First-principles data

We ran r2SCAN meta-GGA on the (101̄1) face of CuGaSn intermetallic (space group R3̄m, no. 166) (11.0 Å slab) and found that its calculated band gap is 0.00 eV.
We ran r2SCAN+U on the iron vanadium oxide FeV₃O₈ (space group Cm, no. 8) (remark: without LO-TO splitting) and found that its highest Γ-point phonon frequency is 935 cm⁻¹.
When the ordered In₀.₇₅Al₀.₂₅Sb(112̄0) surface (space group P3m1, no. 156) (6.8 Å slab) is calculated with DFT (PBEsol), the E_vac − E_VBM is 4.95 eV.
When Hf₅In₃ intermetallic (space group P4/mmm, no. 123) is calculated with r2SCAN meta-GGA, the interband ε2 at 0.5 eV is 26, the interband ε2 at 0.75 eV is 23, the interband ε2 at 1 eV is 22, the interband ε2 at 1.25 eV is 25, the interband ε2 at 1.5 eV is 23 and the interband ε2 at 2 eV is 23.
We ran r2SCAN meta-GGA on the barium scandium oxide BaSc₂O₄ (space group Fd3̄m, no. 227) and found that its cell volume per atom is 15.0 A^3/atom. In the lab, BaSc2O4 (C2/c) shows a volume of 14.01 Å³/atom (diffraction).
When Hf₄CoBi₂ intermetallic (space group I4/mcm, no. 140) is calculated with r2SCAN meta-GGA, the bulk elastic modulus is 91 GPa.
We ran r2SCAN and r2SCAN+rVV10 on AgAlGeSe4 (space group I-4) and found that its ωLO,max is 383 cm⁻¹.
We ran r2SCAN meta-GGA on Rh2O3(II)-type In₂O₃ (+1.5% axial strain in the [010] direction) (remark: without LO-TO splitting) and found that its highest Γ-point phonon frequency is 615 cm⁻¹. When In2O3 (Ia-3) is measured, the highest zone-centre phonon is 636 cm⁻¹ (at 10 K, by Raman spectroscopy, on a single crystal).
We ran DFT (PBEsol) on IrPt intermetallic (space group Pmma, no. 51) and found that its enthalpy of formation is 0.19 eV atom⁻¹.
We ran r2SCAN with HSE06 band edges on a P vacancy in Cd₂GeP₄ (space group Pnma, no. 62) (Wyckoff position 4c at (0.1, 0.25, 0.96)) and found that its ZPL (h⁺ capture at q = -1) is 0.67 eV, its reorganisation energy λ for hole capture by a centre of charge -1 is 0.15 eV, its mean energy of the phonons coupled to hole capture by a centre of charge -1 is 20 meV, its classical hole capture barrier from the configuration coordinate diagram (initial charge -1) is 0.46 eV, its vertical emission energy for radiative hole capture by the -1 state is 0.53 eV and its emission bandwidth at 300 K for hole capture by a center of charge -1 is 0.21 eV.
We ran r2SCAN meta-GGA on ZrTi₂NiPd₃As₄ (space group Pm, no. 6) and found that its Ni quadrupolar coupling magnitude is 2.67 MHz and its highest Ni NQR frequency is 1.43 MHz.
When TiTa₃Cr₈ intermetallic (space group P3m1, no. 156) is calculated with r2SCAN meta-GGA, the N(EF) including spin-orbit coupling is 0.67 per eV per atom and the cohesive energy with SOC is 4.53 eV atom⁻¹.
When In₂AlAsSe₃ (space group Cm, no. 8) (evaluated at temperature T = 300 K) is calculated with r2SCAN+rVV10, the heat-carrier mean free path (median) is 45 nm, the median group speed of heat-conducting phonon modes is 1.7 km/s and the median lifetime of heat-carrying phonons is 28 ps.
When the barium magnesium telluride BaMgTe₂ (space group I4̄2d, no. 122) is calculated with r2SCAN+rVV10, the net magnetization is 0.00 μ_B/atom.
We ran r2SCAN meta-GGA on PdAu₆Zn₅ intermetallic (space group Cmmm, no. 65) and found that its mean interband ε″ (800–2500 nm) is 37.
When a-In₃₅.₈Hf₃.₅O₆₀.₇ is calculated with r2SCAN+rVV10 (remark: a learned potential made the glass), the density is 7.24 g cm⁻³.